DFT results

According to hybrid DFT (HSE06), NiAs-type AlP (space group P63/mmc) (remark: without scattering by electrons; metallic, and in good metals electrons carry most of the heat; the lattice part leaves out scattering by electrons, so may be too high) has an electronic part of the thermal conductivity (WF law, r2SCAN, 300 K) of 21.00 W/(m·K), a HSE06 lattice thermal conductivity in the a direction at 300 K from the phonon BTE of 6.80 W/(m·K), a κL along b at 300 K (BTE, HSE06) of 6.80 W/(m·K), a HSE06 κph(300 K) along the crystallographic c axis from the Peierls–Boltzmann equation of 9.37 W/(m·K), a directionally averaged lattice thermal conductivity κL of the isotopically pure crystal at 300 K from the HSE06 phonon BTE of 7.65 W/(m·K) and a largest principal value of the lattice thermal conductivity tensor at 300 K (HSE06, phonon BTE) of 9.37 W/(m·K). Experimentally, AlP (cubic, F-43m) has a thermal conductivity of 92 W/(m K). Experimentally, AlP (zincblende, F-43m) has a thermal conductivity of 90 W/(m K) (298 K). According to DFT (r2SCAN), HfZrSnC (space group P6̄m2, no. 187) (remark: metallic, and in good metals electrons carry most of the heat) has an electron thermal conductivity ke at 300 K (WF law) of 39 W/(m·K), a B/G ratio of 1.58, a speed of longitudinal sound waves of 5.28 km/s, a transverse sound velocity of 3.10 km/s, an average elastic wave velocity vm of 3.43 km/s, a characteristic Debye temperature Θ of 392 K and a minimum lattice thermal conductivity of 0.94 W/(m·K). According to DFT (r2SCAN), MgZr₂Au (space group P4mm, no. 99) (remark: metallic, and in good metals electrons carry most of the heat) has an electron thermal conductivity ke at 300 K (WF law) of 33 W/(m·K), a B/G ratio of 1.95, a speed of longitudinal sound waves of 4.22 km/s, a transverse sound velocity of 2.33 km/s, an average elastic wave velocity vm of 2.60 km/s, a characteristic Debye temperature Θ of 280 K and a minimum lattice thermal conductivity of 0.65 W/(m·K). According to DFT (r2SCAN), SrAg2GaSi (space group I4mm) (remark: metallic, and in good metals electrons carry most of the heat) has an electron thermal conductivity ke at 300 K (WF law) of 48 W/(m·K), a B/G ratio of 2.03, a speed of longitudinal sound waves of 4.28 km/s, a transverse sound velocity of 2.33 km/s, an average elastic wave velocity vm of 2.60 km/s, a characteristic Debye temperature Θ of 281 K and a minimum lattice thermal conductivity of 0.65 W/(m·K). At the r²SCAN+rVV10 level, CaLa₄Te₅ (space group I4/mmm, no. 139) (remark: metallic, and in good metals electrons carry most of the heat) shows an electronic part of the thermal conductivity (WF law, r2SCAN, 300 K) of 18 W/(m·K), a B/G ratio of 2.22, a speed of longitudinal sound waves of 3.84 km/s, a transverse sound velocity of 2.04 km/s, an average elastic wave velocity vm of 2.28 km/s, a characteristic Debye temperature Θ of 211 K and a minimum lattice thermal conductivity of 0.42 W/(m·K). According to DFT (r2SCAN), CaPdIn₂ (space group Cmcm, no. 63) (remark: metallic, and in good metals electrons carry most of the heat) has an electron thermal conductivity ke at 300 K (WF law) of 46 W/(m·K), a B/G ratio of 2.26, a speed of longitudinal sound waves of 3.93 km/s, a transverse sound velocity of 2.07 km/s, an average elastic wave velocity vm of 2.32 km/s, a characteristic Debye temperature Θ of 244 K and a minimum lattice thermal conductivity of 0.56 W/(m·K). According to DFT (r2SCAN), BaCu₂Sb₂ (space group P4/nmm, no. 129) (remark: metallic, and in good metals electrons carry most of the heat) has an electron thermal conductivity ke at 300 K (WF law) of 41 W/(m·K), a B/G ratio of 2.29, a speed of longitudinal sound waves of 3.75 km/s, a transverse sound velocity of 1.97 km/s, an average elastic wave velocity vm of 2.20 km/s, a characteristic Debye temperature Θ of 228 K and a minimum lattice thermal conductivity of 0.52 W/(m·K). When BaCu2Sb2 (ThCr2Si2/CaBe2Ge2 intergrowth, I4/mmm) is measured, the Debye temperature is 246 K (single crystal, calorimetric, low-temperature heat capacity). At the DFT (r2SCAN) level, Ca₃MgO (space group Pm3̄m, no. 221) (remark: metallic, and in good metals electrons carry most of the heat) shows an electron thermal conductivity ke at 300 K (WF law) of 46 W/(m·K), a B/G ratio of 1.67, a speed of longitudinal sound waves of 6.02 km/s, a transverse sound velocity of 3.48 km/s, an average elastic wave velocity vm of 3.86 km/s, a characteristic Debye temperature Θ of 396 K and a minimum lattice thermal conductivity of 0.86 W/(m·K). At the DFT (r2SCAN) level, LiNi₂Si (space group Fm3̄m, no. 225) (remark: metallic, and in good metals electrons carry most of the heat) shows an electron thermal conductivity ke at 300 K (WF law) of 110 W/(m·K), a B/G ratio of 2.41, a speed of longitudinal sound waves of 6.49 km/s, a transverse sound velocity of 3.35 km/s, an average elastic wave velocity vm of 3.75 km/s, a characteristic Debye temperature Θ of 513 K and a minimum lattice thermal conductivity of 1.5 W/(m·K). According to DFT (r2SCAN), HfTiN₂ (space group P4/mmm, no. 123) (remark: metallic, and in good metals electrons carry most of the heat) has an electron thermal conductivity ke at 300 K (WF law) of 31 W/(m·K), a B/G ratio of 1.56, a speed of longitudinal sound waves of 7.28 km/s, a transverse sound velocity of 4.28 km/s, an average elastic wave velocity vm of 4.74 km/s, a characteristic Debye temperature Θ of 642 K and a minimum lattice thermal conductivity of 1.8 W/(m·K). According to DFT (r2SCAN), LaIrGe₂Si (space group I4mm, no. 107) (remark: metallic, and in good metals electrons carry most of the heat) has an electron thermal conductivity ke at 300 K (WF law) of 31 W/(m·K), a B/G ratio of 1.90, a speed of longitudinal sound waves of 4.77 km/s, a transverse sound velocity of 2.66 km/s, an average elastic wave velocity vm of 2.96 km/s, a characteristic Debye temperature Θ of 328 K and a minimum lattice thermal conductivity of 0.78 W/(m·K). At the DFT (r2SCAN) level, Hf₂TlC MAX phase (remark: metallic, and in good metals electrons carry most of the heat) shows an electron thermal conductivity ke at 300 K (WF law) of 62 W/(m·K), a B/G ratio of 1.48, a speed of longitudinal sound waves of 4.42 km/s, a transverse sound velocity of 2.63 km/s, an average elastic wave velocity vm of 2.92 km/s, a characteristic Debye temperature Θ of 333 K and a minimum lattice thermal conductivity of 0.79 W/(m·K).